{"compound": "K2CN2", "space_group": "C2/m", "method": "RPA@r2SCAN", "formation energy per atom [eV/atom]": -0.52}
{"compound": "monoclinic Cr2 Ge1 Rb2 Se6", "space_group": "C2/m", "method": "r2SCAN+rVV10", "formation energy per atom [eV/atom]": -0.90}
{"compound": "tetragonal O1 Sb2 Sr4", "space_group": "I4mm", "method": "TM", "remark": "doubtful", "formation energy per atom [eV/atom]": -1.65}
{"compound": "tetragonal Mn1 O1", "space_group": "I-4m2", "method": "r2SCAN+U", "formation energy per atom [eV/atom]": -1.97, "measured": "Mn1 O1 (cubic, Fm-3m): formation enthalpy -385.1 kJ/mol, or -1.996 eV/atom (298 K)"}
{"compound": "cubic Au1 Sc1", "space_group": "Pm-3m", "method": "RPBE", "formation energy per atom [eV/atom]": -0.80, "measured": "formation enthalpy -152 kJ/mol, or -0.789 eV/atom"}
{"compound": "trigonal At2 Er2 Si1", "space_group": "P-3m1", "method": "r2SCAN+rVV10", "formation energy per atom [eV/atom]": -1.15}
{"compound": "H2AlI5", "space_group": "P1", "method": "rVV10", "formation energy per atom [eV/atom]": -0.60}
{"compound": "monoclinic C4 S6", "space_group": "P21/c", "method": "r2SCAN+rVV10", "formation energy per atom [eV/atom]": 0.32}
{"compound": "monoclinic Br12 Ge1 Mg5", "space_group": "C2/m", "method": "r2SCAN+rVV10", "formation energy per atom [eV/atom]": -1.51}
{"compound": "rhombohedral C3 P2 Ti5", "space_group": "R-3m", "method": "SOGGA", "formation energy per atom [eV/atom]": -1.07}
{"compound": "NbMoRh2Pt2Zn2", "space_group": "C222", "method": "PBEsol", "formation energy per atom [eV/atom]": -0.41}
{"compound": "orthorhombic Cu2 Pd1 Ti2", "space_group": "Immm", "system": "treated as non-magnetic", "method": "r2SCAN", "formation energy per atom [eV/atom]": -0.25}
{"compound": "Hf2TiV3In2C2", "space_group": "Fmmm", "method": "PBEsol", "formation energy per atom [eV/atom]": -0.37}
{"compound": "K2Ag3Br5", "space_group": "C2/m", "method": "WC", "remark": "doubtful: it includes the strain energy of another functional's geometry", "formation energy per atom [eV/atom]": -1.06}
{"compound": "rhombohedral Cu2 Sc2 Zn15", "space_group": "R-3m", "method": "r2SCAN", "formation energy per atom [eV/atom]": -0.20}
{"compound": "tetragonal Ir2 Rh1 Ta1", "space_group": "P4/mmm", "method": "r2SCAN", "formation energy per atom [eV/atom]": -0.72}